Measured properties

Q: What unit cell volume has been measured for LuN (rock-salt, Fm-3m, Z = 4)?
A: 108.3 Å³.

Q: What unit cell volume has been measured for SrHg (Pm-3m, Z = 1, Guinier powder X-ray diffraction)?
A: 61.43 Å³.

Task: give the experimental result for Cs (bcc, Im-3m, 2 atoms per cell, probably low temperature).
Answer: unit cell volume 220.9 Å³

Q: What unit cell volume has been measured for Sr2RhO4 (K2MgF4 type, I4/mmm, Z = 2)?
A: 191.2 Å³.

Task: give the experimental result for Li2S (C1 (fluorite or antifluorite type), Fm-3m, 12 atoms per cell).
Answer: unit cell volume 185.6 Å³

Q: What unit cell volume has been measured for CaPdBN (tetragonal, P4/nmm, 8 atoms per cell)?
A: 108.4 Å³.

Task: give the experimental result for LuPb3 (Pm-3m, Z = 1, powder, diffraction).
Answer: unit cell volume 109.6 Å³

Q: What unit cell volume has been measured for Ce2CdSe2O2 (P42/nmc, Z = 2, 293 K, diffraction)?
A: 301.5 Å³.

Task: give the experimental result for CdTm2S4 (spinel, Fd-3m, Z = 8).
Answer: unit cell volume 1362 Å³

Task: give the experimental result for MnPt5As (anti-CeCoIn5-type tetragonal, P4/mmm, 7 atoms per cell, XRD).
Answer: unit cell volume 108 Å³

Q: What unit cell volume has been measured for K2CuH4Cl4O2 (P42/mnm, Z = 2, diffraction)?
A: 443.6 Å³.

Task: give the experimental result for C6H6N6S (P21/c, 76 atoms per cell, 299 K, diffraction).
Answer: unit cell volume 837.4 Å³

Task: give the experimental result for Tl4PbI6 (Pbam, 22 atoms per cell, diffraction).
Answer: unit cell volume 865.9 Å³

Q: What unit cell volume has been measured for BaThO3 (cubic perovskite, Pm-3m, 5 atoms per cell)?
A: 90.94 Å³.

Task: give the experimental result for Am2O3 (Ia-3, Z = 16, diffraction).
Answer: unit cell volume 1342 Å³

Q: What unit cell volume has been measured for SmO (Fm-3m, 8 atoms per cell, diffraction)?
A: 124.1 Å³.